Within r2SCAN, Ra<sub>2</sub>ScTaO<sub>6</sub> in Fm-3m is found to have a magnetic moment of 0.00 Bohr magnetons per atom. Within r²SCAN+rVV10, arsenic triselenide in C2/m is found to have a magnetic moment of 0.00 Bohr magnetons per atom. Experiment gives CaF2 (Fm-3m) a volume of 13.59 Å³/atom (diffraction). Within LDA, CaF2 in Fm-3m is found to have a mean atomic volume of 12.7 Å³/atom. Within r2SCAN, TlAgHfTe<sub>3</sub> in P2<sub>1</sub>/m is found to have an ε<sub>s</sub> of 27.7.